{"compound": "Ir₂Al₃", "space_group": "Immm, orthorhombic", "system": "(001) face", "method": "DFT (r2SCAN)", "specific surface energy [J/m2]": 1.80}
{"compound": "NiPt₃", "space_group": "Pmmm, orthorhombic", "method": "DFT (r2SCAN)", "zz component of the Ni electric-field-gradient tensor in its principal axis system [×10²¹ V/m²]": 4.42, "magnitude of C_Q(Ni) [MHz]": 17.3, "highest Ni NQR frequency [MHz]": 8.68}
{"compound": "Al3NbO6", "space_group": "C2/m", "system": "no spin", "method": "DFT (r2SCAN)", "atomic volume [Å^3/atom]": 10.2}
{"compound": "BiO₂", "space_group": "Pmc2₁, orthorhombic", "method": "DFT (r2SCAN)", "DOS effective mass m_d* of the conduction band [m_0]": 1.7, "conduction band effective density of states N_c at 300 K [per cm³]": 5.5e+19, "energy separation to the next conduction band [eV]": 0.04, "effective hole mass [m_0]": 3.6, "effective hole mass for density of states calculations [m_0]": 4.1, "effective DOS N_v (T = 300 K) [per cm³]": 2.1e+20}
{"compound": "TlInSe", "space_group": "C2/m, monoclinic", "system": "(100) face, 5.4 Å slab", "method": "DFT (r2SCAN)", "surface electron affinity [eV]": 3.22}
{"compound": "Ba₂WO₅", "space_group": "Pnma, orthorhombic", "system": "uniaxial strain ε = +3% along [001]", "experiment": "unstrained Ba2WO5 (Pnma): band gap = 3.9 eV (powder, UV-vis diffuse reflectance)", "method": "hybrid DFT (HSE06)", "calculated band-gap energy [eV]": 4.26}
{"compound": "P2O3", "space_group": "P21/c", "method": "r2SCAN+rVV10", "effective electron mass at 19° to the a direction [m_0]": 1.6, "m_e* at 19° from the ab-plane normal [m_0]": 2.3, "electron effective mass along b [m_0]": 3.4}
{"compound": "Zn₂Si₂As₃P", "space_group": "C2, monoclinic", "system": "Eu incorporated on the Zn sublattice (Eu_Zn), in the growth environment that most promotes this defect", "method": "r2SCAN with HSE06 band edges", "ΔE_f(q = +1) with the Fermi energy at the VBM [eV]": 1.80, "ΔE_f(q = 0) with the Fermi energy at the VBM [eV]": 2.27, "ΔE_f(q = -1) with the Fermi energy at the VBM [eV]": 4.14, "ΔE_f(q = -2) with the Fermi energy at the VBM [eV]": 6.18}